RS-DDH+SOC run on TlBiTe2 in R3m finished: calculated band gap = 0.23 eV
r2SCAN+U run on Li3TiV2O6 in P-1 finished: electron density of states mass = 2.9 m_e, effective density of conduction states at 300 K = 1.3e+20 per cm³, distance to the next conduction band of its spin = 0.41 eV, hole mass = 10 m_e, hole density of states mass = 7.4 m_e, effective density of valence states at 300 K = 5e+20 per cm³
r2SCAN+rVV10 run on Pm-3n Mo3Ge(100) on Pnma Sb2S3(100) finished: shortest distance across = 2.35 Å, interface dipole = -0.632 eV
r2SCAN+rVV10 run on cubic SiAs4Se8 in #216, neutral point defect V_{Si}, Si-rich chemical potentials finished: change of net moment = 0.0 μB
r2SCAN+SOC run on trigonal Cu2Co2Ca3P4 in #164 finished: magnetic anisotropy constant = 0.061 MJ/m³, magnetic anisotropy energy = 0.036 meV per magnetic atom
r2SCAN run on Ac3MnRe2N8 in P-3m1 finished: site moments (Mn) = 3.83 μB, site moments (Re) = -0.06 μB
GAM run on CuAlS2 in P63/mmc, +2.4% uniaxial strain along [11-20] finished: volume = 19.3 Å³ per atom [experimental value: unstrained CuAlS2 (I-42d): volume 18.57 Å³/atom (diffraction)]
PBE0 run on wurtzite AlN in #186, S_{N}–Ga_{Al} center finished: binding energy (positive if they attract) (Ga_Al(0) + S_N(+1) → Ga_Al–S_N(+1)) = 0.13 eV, binding energy (positive if they attract) (Ga_Al(0) + S_N(0) → Ga_Al–S_N(0)) = 0.24 eV
r2SCAN run on tetragonal Pd2LaGe2 in #139 finished: resistivity at 300 K = 29.0 μΩ cm
r2SCAN run on trigonal YSmO2S in #156 finished: formation energy = -3.48 eV per atom
HSE06 run on scheelite-type VYO4 in #88 finished: volume = 11.8 Å³ per atom [experimental value: VYO4 (I41/amd): volume 13.28 Å³/atom (diffraction)]
HSE06+SOC run on monoclinic SnZnAg2Te3S in #8 finished: undoped Seebeck coefficient (third, 300 K) = -422 μV/K, undoped Seebeck coefficient (third, 600 K) = -241 μV/K, undoped Seebeck coefficient (third, 900 K) = -176 μV/K